orthorhombic VTiSe2I2 in Imm2 was studied in r²SCAN+rVV10, where its volume equals 26 Å³/atom.
Within r²SCAN, trigonal Au6Pt9B2 in P31m is found to have a volume of 15 Å³/atom.
tetragonal PdCu2Si in I-4m2 was studied in r²SCAN, where its volume equals 12 Å³/atom.
PuMnGe in P63/mmc was studied in r²SCAN, where its volume equals 20 Å³/atom.
tetragonal AlB2N3 in I-4m2 (at 4.5 GPa) was studied in PBEsol, where its volume equals 7 Å³/atom.
Within r²SCAN, tetragonal RbSi in I41/acd is found to have a volume of 34 Å³/atom. When RbSi (P-43n) is measured, the volume is 34.66 Å³/atom (293 K, diffraction).
Within PET-OMat-S (machine-learned potential), monoclinic Co4MoNb3Si4 in Pm is found to have a volume of 13 Å³/atom.
Within HSE06, tetragonal MnS in I4/m is found to have a volume of 26 Å³/atom. Experimentally, MnS (F-43m) has a volume of 21.95 Å³/atom (diffraction).
Within PBEsol, Sc4In3N7 in I4/mmm (+0.5% biaxial strain in the (001) plane) is found to have a volume of 12 Å³/atom.
Within PBEsol, γ-Ge3N4 in Fd-3m (-1.6% biaxial strain in the (110) plane) is found to have a volume of 10 Å³/atom.
Within SevenNet-l3i5 (machine-learned potential), trigonal Au2Ca2PSb in P3m1 (at 3 GPa) is found to have a volume of 22 Å³/atom.
cubic AuIr2 in Fd-3m was studied in PET-OMat-S (machine-learned potential), where its volume equals 17 Å³/atom.
La2Ru4ZnSi3 in P-4m2 was studied in PBEsol, where its volume equals 17 Å³/atom.
Mg2Pd2Al in Immm was studied in HSE06, where its volume equals 17 Å³/atom.
Within r²SCAN, cubic MgSr3O in Pm-3m is found to have a volume of 30 Å³/atom.
tetragonal Am2Cu3Ca4O8Cl4 in I4/mmm was studied in r²SCAN+U+rVV10, where its volume equals 15 Å³/atom.